Calculated properties

Yb-124 (Cu4YbBa2O8); DFT (r2SCAN); electric field gradient Vzz at Ba: 10.7 ×10²¹ V/m²; electric field gradient asymmetry η at the barium nucleus: 0.58; Ba quadrupolar coupling constant CQ (absolute value): 61.0 MHz; frequency of the uppermost Ba NQR line: 32.2 MHz
PtNb5Ta2 (I4/mmm, #139); DFT (r2SCAN); maximum ρλ over the transport axes: 16.1 ×10⁻¹⁶ Ω m²
Zn4Pd5Fe (P4/mmm, #123); DFT (r2SCAN); ħω_p (intraband, unscreened): 6.01 eV; unscreened plasma energy (minimum over polarisation directions): 5.49 eV; localised surface plasmon Q factor (−ε1/ε2) for 633 nm light: 0.63; αs (opaque sample): 34 %; daylight transmittance of a 10 nm film: 33 %; width of the hyperbolic frequency range: 0.00 eV
Rb2Cs4OTe2 (C2/m, #12); r2SCAN+D3(BJ)-ATM; E_f: -1.2 eV atom⁻¹
Ir7Cr (Fm-3m, #225); DFT (PBEsol); unit cell dimension a: 7.619 Å; calculated density: 20.99 g/cc; mean nearest-neighbor separation: 2.694 Å; minimum distance from Cr to its nearest neighbors: 2.694 Å; maximum distance from Cr to its first-shell neighbors: 2.694 Å
AlPd4La (Cmmm, #65); DFT (r2SCAN); Al 3p orbital occupancy per atom: 2.1; occupied Al 3p band center relative to the Fermi level: -3.26 eV
Am2MoN4 (Fddd); DFT (r2SCAN); magnetic moment: 1.7 μB/atom
RhCo5O8 (R-3m, #166); r2SCAN+U; compression modulus: 208 GPa
AcSbBr6 (C2/m); hybrid DFT (HSE06); calculated band gap Eg: 3.2 eV
Zn9Pt2Ba (I41/amd, #141); DFT (r2SCAN); CIELAB lightness L*: 82; a*: 3; b* (CIELAB color): 4; CIELAB chroma C*: 5
TaCrBa2O6 (P63/mmc, #194); r2SCAN+U; compression modulus: 153 GPa
Li2TiN2 (I41/acd); hybrid DFT (HSE06); calculated band gap Eg: 2.6 eV
Co5Pd2Ni5 (C2/m), -2% biaxial strain in the (010) plane; DFT (r2SCAN); cell volume per atom: 11 Å³/atom
K2GeTeO6 (R3); DFT (r2SCAN); electron effective mass m*: 0.52 m0
SnRh4La2P3 (P-4m2, #115); DFT (r2SCAN); N(EF) including spin-orbit coupling: 0.68 per eV per atom
SrGa2Se4O12 (P-1, #2); DFT (r2SCAN); calculated density: 4.66 g/cc; energy above the lowest-energy combination of other phases: -16 meV per atom; crystal binding energy relative to isolated atoms: 4.20 eV atom⁻¹
ZrMnLa2S6 (P21/c, #14), absolute temperature 600 K; DFT (r2SCAN); 50% thermal conductivity accumulation frequency at 100 nm grain size: 46 1/cm; 90% thermal conductivity accumulation frequency at 100 nm grain size: 147 1/cm
Bi2AuCuAg4Te8 (I-4m2, #119); DFT (LDA); average DOS within approximately ±0.4 eV of the Fermi level: 0.594 states/eV per atom
PrMg(100)/Cu2ZnGeSe4(001) Schottky contact; r2SCAN+rVV10 with HSE06 band edges (remark: this method failed a lab check: a barrier's change between two metals on one substrate; 4f levels left out); Schottky barrier to the conduction band: 0.44 eV; Schottky barrier to the valence band: 0.35 eV
In4PAs2Sb (P-4m2, #115); MACE-MPA-0 (machine-learned potential); GH: 20.47 GPa; VRH Young's modulus: 54.25 GPa; elastic stiffness constant C11: 84.88 GPa; elastic stiffness constant C12: 26.69 GPa; elastic stiffness constant C13: 43.97 GPa; elastic stiffness constant C33: 65.91 GPa
Cu2AsO5 (Cmcm); DFT (r2SCAN); cell volume per atom: 11 Å³/atom; vs observed: Cu2AsO5 (Pnnm): volume 13.06 Å³/atom (diffraction)
Na(110)/B-terminated TaB2(0001) (aluminium diboride structure) stack; r2SCAN+rVV10; interface separation energy: 1.96 J m⁻²; min(W_sep, 2γ_metal): 0.53 J m⁻²; contact angle: 0 degrees; vertical distance across the interface: 2.13 Å
La3AsNS (P21/m, #11); r2SCAN+rVV10; PDOS(EF) of lanthanum 5d orbitals per eV per atom of La: 0.49; PDOS(EF) of lanthanum 4f orbitals per eV per atom of La: 0.063; PDOS(EF) of arsenic 4s orbitals per eV per atom of As: 0.003; PDOS(EF) of arsenic 4p orbitals per eV per atom of As: 0.078; PDOS(EF) of nitrogen 2p orbitals per eV per atom of N: 0.094; PDOS(EF) of sulfur 3p orbitals per eV per atom of S: 0.054
TaCu3S3Se (R3m, #160); PET-MAD-S 1.6 (machine-learned potential); cell volume per atom: 21 Å³/atom
Sn2Al2O5 (P-1, #2); r2SCAN+rVV10; cell volume per atom: 14 Å³/atom
CuGeO3 (R-3); r2SCAN+U; maximum local magnetic moment: 0.70 Bohr magnetons; μ0M: 0.00 T; min(E_non-FM) − EFM: -32 meV per magnetic atom
Si40N40O20 glass, Pd on the Si site; hybrid DFT (HSE06) (remark: this method failed its lab check in oxides; a learned potential made the glass); std. dev. of the -1/-2 charge transition level (above VBM, over sites): 0.45 eV
Ni4Si (P4/nmm, #129); GAM; average DOS within approximately ±0.2 eV of the Fermi level: 1.114 states/eV per atom; spin polarization near the Fermi level: -55.55 %; maximum local spin moment: 0.419 Bohr magnetons
HgPd4Li2Ge (R-3m, #166); DFT (r2SCAN); E_f: -0.5 eV atom⁻¹
AgSn2(PO4)3 (R-3c), holes; HSE06 + SOC (remark: The holes are so heavy that they may hop rather than move in bands, which the calculation assumes); maximum PF/τ at 300 K: 6.1 ×10¹⁰ W/(m K² s); maximum PF/τ at 600 K: 6.4 ×10¹⁰ W/(m K² s); maximum PF/τ at 900 K: 5.5 ×10¹⁰ W/(m K² s)
Ba2Zn2SiPb (P-6m2, #187), strained +2.25% in shear between [1-100] and [11-20]; DFT (PBEsol); min. optical phonon freq. at Γ (imag. as negative): 28.29 1/cm
Nb2SiC (P63/mmc, #194); DFT (r2SCAN); CIELAB lightness L*: 80; a*: 3; b* (CIELAB color): 6; CIELAB chroma C*: 7